Comparing methods with experiment: lattice constant a

HoN (Fm-3m)
- calculated, LAK: 4.895 Å
- calculated, PBE: 4.876 Å
- calculated, rev-vdW-DF2: 4.849 Å
- calculated, LDA: 4.778 Å
- calculated, r2SCAN0: 4.839 Å
- experiment: 4.87 Å
- experiment: 4.877 Å (NaCl type)
- experiment: 4.874 Å (NaCl type)

B6O (R-3m)
- calculated, rev-vdW-DF2: 5.383 Å
- calculated, PBE: 5.391 Å
- calculated, PBE0: 5.358 Å
- calculated, HSE06: 5.358 Å
- calculated, PBEsol: 5.37 Å
- experiment: 5.37 Å (rhombohedral, hexagonal axes)
- experiment: 5.385 Å (rhombohedral, alpha-boron related, hexagonal setting, powder X-ray diffraction)

TmCrO4 (I41/amd)
- calculated, PBEsol: 7.087 Å
- experiment: 7.032 Å (diffraction)

RbNiF3 (Pm-3m)
- calculated, LDA: 3.955 Å
- experiment: 4.07 Å (3C perovskite, X-ray diffraction)
- experiment: 4.074 Å

MgGd4Rh (F-43m)
- calculated, PBE+U: 13.94 Å
- experiment: 13.808 Å (single crystal, single-crystal X-ray diffraction)

inverse perovskite Sc3InC
- calculated, r2SCAN: 4.55 Å
- calculated, PBEsol: 4.506 Å
- calculated, PBE: 4.557 Å
- experiment: 4.54 Å (powder)

CdPo (F-43m)
- calculated, r2SCAN: 6.752 Å
- experiment: 6.665 Å

NiAs-type TiSb
- calculated, PBE: 4.051 Å
- calculated, r2SCAN: 4.062 Å
- calculated, PBEsol: 3.981 Å
- experiment: 4.103 Å (diffraction)
- experiment: 4.115 Å (B8_1)

tetragonal GeP (I4mm)
- calculated, r2SCAN: 3.535 Å
- calculated, rev-vdW-DF2: 3.56 Å
- experiment: 3.544 Å (powder, X-ray diffraction)

LaCo9Ge4 (I4/mcm)
- calculated, PBE: 7.912 Å
- experiment: 7.983 Å (polycrystal, 295 K, powder XRD)

Ca2Pd3Ge (R-3m)
- calculated, PBEsol: 5.567 Å
- calculated, r2SCAN: 5.615 Å
- calculated, PBE: 5.667 Å
- experiment: 5.619 Å (single crystal, single-crystal X-ray diffraction)

SrRu2As2 (I4/mmm)
- calculated, r2SCAN: 4.168 Å
- calculated, PBE: 4.207 Å
- calculated, PBEsol: 4.165 Å
- experiment: 4.171 Å (ThCr2Si2-type tetragonal, powder XRD)